First-principles data

At the GGA-PBEsol level, calcium nickel nitride (CaNiN) (P4/mmm, No. 123) shows an atomic volume of 14 Å3/atom. Experimentally, CaNiN (P42/mmc) has a volume of 14.98 Å³/atom (diffraction).

According to r²SCAN, beryllium monohydride (BeH) (C2/m, No. 12) has an atomic volume of 8 Å3/atom.

At the GLLB-SC level, marcasite iron(II) disulfide shows a calculated electronic band gap of 1.7 eV.

According to revPBE, Zr3Si (Pm-3m, No. 221) has a mean density of states in a window of roughly ±0.2 eV centred on E_F of 1.016 states/eV per atom and a Fermi-surface average of v_F of 3.393 10⁵ m/s.

At the PET-OMAD-S (machine-learned potential) level, CaNi2P2 (I4/mmm, No. 139) shows an atomic volume of 14 Å3/atom.

According to GGA-PBEsol, zinc silicon nitride (ZnSiN2) (R3m, No. 160) (+4.5% (11-20) biaxial strain) has an atomic volume of 11 Å3/atom.

According to GGA-PBE, Ag2PdTaSe4 (I-42m, No. 121) has a theoretical density of 6.47 g/cm³, an energy relative to competing phases of 233 meV atom⁻¹, a cohesive energy per atom of 3.68 eV/atom and a D(E_F) of 0.76 per eV per atom.

According to HSE06@PBE, tetragonal zirconium dioxide (+2% (001) biaxial strain) has a calculated electronic band gap of 5.7 eV. Measurements on unstrained ZrO2 (tetragonal, P42/nmc) find a band gap of 5.8 eV.

At the r2SCAN, from the Fermi surface level, Os2MnAl (Fm-3m, No. 225) shows an average plasma frequency ω_p of 2.94 eV.

At the r2SCAN+rVV10 level, LiBaSb (Pnma) shows an electron band mass of 0.50 m_e.

According to GGA-PBE, Sc4AlSn (P-6m2, No. 187) has a net magnetic moment μ of 0.2 μB/atom.

According to r2SCAN+rVV10, K4Li3As7Te7O42 (P3, No. 143) has an atomic volume of 14 Å3/atom.

At the LDA level, ZrCO4 (I41/amd, No. 141) (remark: without LO-TO splitting) shows an ω_max(Γ) of 1005 1/cm.

At the rev-vdW-DF2 level, CdXe2Br2 (P-3m1, No. 164) shows an E_f of -0.6 eV/atom.

According to r²SCAN, Ba2HfReO6 (Pmma) has a theoretical density of 8.77 g/cm³ and a cohesive energy per atom of 6.46 eV/atom.

At the GGA-PBEsol level, K4PbO3 (Cc, No. 9) shows a net magnetic moment μ of 0.0 μB/atom.

At the r²SCAN level, GdNbH8 (C2/c, No. 15) shows a theoretical density of 5.00 g/cm³, an energy relative to competing phases of 124 meV atom⁻¹, a cohesive energy per atom of 3.14 eV/atom and a D(E_F) of 0.00 per eV per atom.

At the r²SCAN level, AcCl3 (P63/m) shows an atomic volume of 29 Å3/atom. As measured, it has a volume of 28.74 Å³/atom (diffraction).

At the r²SCAN level, ScReB2 (Pnma, No. 62) shows an atomic volume of 11 Å3/atom.

According to GGA-PBE, SnPbSTe (Pm, No. 6) ((2,2) superlattice) has an average nearest-neighbor distance for lead atoms of 2.822 angstrom and an average nearest-neighbor distance for tin atoms of 2.717 angstrom.

At the r²SCAN level, La2NiCrO6 (P21/c, No. 14) shows an E_f of -2.8 eV/atom.

At the r²SCAN level, Mn2SeS (R3m, No. 160) shows an atomic volume of 23 Å3/atom.

At the r²SCAN level, ZnPdPt2O6 (Cmmm, No. 65) shows an E_f of -0.9 eV/atom.

At the r2SCAN+rVV10 level, C40 tantalum digermanide shows an E_f of -0.2 eV/atom.

At the r2SCAN+rVV10 level, KBa2NPo (Cmcm, No. 63) shows a net magnetic moment μ of 0.0 μB/atom.

According to G0W0 with spin-orbit coupling, RbTlBr2 (Fm-3m, No. 225) has a calculated electronic band gap of 5.0 eV.

According to r²SCAN, LiMgHg2 (P4/mmm, No. 123) has an atomic volume of 19 Å3/atom.

According to r2SCAN, harmonic, Rh2CuSi (Fm-3m, No. 225) has a minimum optical phonon frequency at q = 0 (r2SCAN, imaginary given as negative) of 200 1/cm, a max. phonon frequency at q = 0 (r2SCAN, without NAC) of 263 1/cm, a r2SCAN frequency of the softest cell-doubling mode (imaginary shown as negative) of 100 1/cm, a phonon ω_min (r2SCAN, negative if imaginary, else 0) of 0 1/cm, a highest phonon frequency calculated with r2SCAN of 326 1/cm and a mode-averaged phonon frequency ω_avg from the r2SCAN meta-GGA of 201 1/cm.

According to r²SCAN, Li2BaSnSe4 (I-42m, No. 121) has a calculated electronic band gap of 2.1 eV. Experiment gives it a band gap of 2.18 eV (tetragonal).

At the GGA-PBEsol level, WP (P-6m2) shows a mean density of states in a window of roughly ±0.2 eV centred on E_F of 0.377 states/eV per atom, a Fermi-surface average of v_F of 6.888 10⁵ m/s, a ħω_p (directional average) of 6.031 eV, a basal-plane Drude plasma energy ħω_p of 5.640 eV, a Drude plasma energy ħω_p along the c axis of 6.745 eV and a direction-averaged ρλ of 10.24 10⁻¹⁶ Ω m².

At the PBE+D3(BJ) level, a two-dimensional crystal of bismuth(III) telluride (Bi2Te3) (R-3m, No. 166) (2-layer) shows a cleavage energy of 0.5 J/m^2.

At the GGA-PBE level, B1 calcium sulphide shows a VRH shear modulus G of 39.79 GPa, a polycrystalline Young's modulus (Hill) of 96.99 GPa, a c11 of 125.3 GPa, a c12 of 23.60 GPa, a c44 of 33.73 GPa and an isotropic Poisson ratio (VRH) of 0.219.